r²SCAN+U shifted to the HSE06 gap predicts that monoclinic RbVF$_4$ (C2/c) has a refractive index at long wavelengths of 1.52, an electronic permittivity of 2.30, a refractive index at 589 nm of 1.53, a birefringence at long wavelengths of 0.034, a birefringence at 589 nm of 0.028 and a Abbe number of 35.
r2SCAN predicts that tetragonal Fe$_4$Co$_2$GeSi (P$\bar{4}$m2) has an interband ε2 (0.5 eV) of 10, an interband ε2 (0.75 eV) of 3.9, an interband ε2 (1 eV) of 4.0, an interband ε2 (1.25 eV) of 17, an interband ε2 (1.5 eV) of 22 and an interband ε2 (2 eV) of 31.
MACE-MPA-0 (machine-learned potential) gives tetragonal Zr$_8$SiGe$_3$ (P422) a formation energy of -0.74 eV/atom.
SevenNet-l3i5 (machine-learned potential) predicts that a substitutional cobalt impurity at the ruthenium site in tetragonal SrRu$_2$GeP (I4mm) (1 in 10) has a substitution energy of 0.21 eV.
r2SCAN gives rhombohedral Ti$_2$Pd$_2$GeSi (R3m) a lowest optical phonon at the zone centre (negative if imaginary) of 101.9 cm⁻¹, a mean lattice thermal conductivity at 300 K of 23.90 W/(m K), a lattice thermal conductivity across the c axis at 300 K of 24.75 W/(m K), a lattice thermal conductivity along the c axis at 300 K of 22.20 W/(m K) and a mean lattice thermal conductivity at 300 K with a single isotope of each element of 25.49 W/(m K).
r²SCAN+rVV10 gives AgTa4S8 (Pm) a plasma frequency of 2.17 eV, a rms Fermi velocity of 3.05 ×10⁵ m/s, a resistivity times mean free path of 32.6 ×10⁻¹⁶ Ω m², a lowest plasma frequency of 0.44 eV, a highest plasma frequency of 3.19 eV and a resistivity times mean free path along best axis of 15.3 ×10⁻¹⁶ Ω m².
r²SCAN+rVV10 predicts that HfTe5 (Cmcm) (at 300 K) has a lattice thermal conductivity (a) of 4.1 W/(m K), a lattice thermal conductivity (b) of 0.70 W/(m K) and a lattice thermal conductivity (c) of 1.9 W/(m K). Experimentally, it has a thermal conductivity of 0.41 W/(m K) (single crystal, along b, 295 K, time-domain thermoreflectance).
r2SCAN gives monoclinic BaFeN$_3$ (C2/m) a mean Bader basin volume (Ba) of 27.4 Å³, a mean Bader basin volume (Fe) of 16.3 Å³ and a mean Bader basin volume (N) of 16.6 Å³.
r2SCAN gives rhombohedral Sc$_7$BCl$_{12}$ (R3) a computed least direct gap of 0.39 eV.
r²SCAN+rVV10 gives trigonal RbCaPuCl$_6$ (P$\bar{3}$1c) a site moments (Pu) of 4.71 μB.
PET-OMAD-S (machine-learned potential) predicts that orthorhombic SrPtSb$_2$ (Cmmm) has a shear modulus (Hill average) of 23.13 GPa, a Young's modulus (Hill average) of 61.22 GPa, a Poisson's ratio (Hill average) of 0.323, a longitudinal speed of sound in a polycrystal of 3.297 km/s, a transverse speed of sound in a polycrystal of 1.685 km/s and an elastic Debye temperature of 187.8 K.
r2SCAN predicts that Na2ZnS2 (Ibam) has a net magnetic moment of 0.00 μB/atom.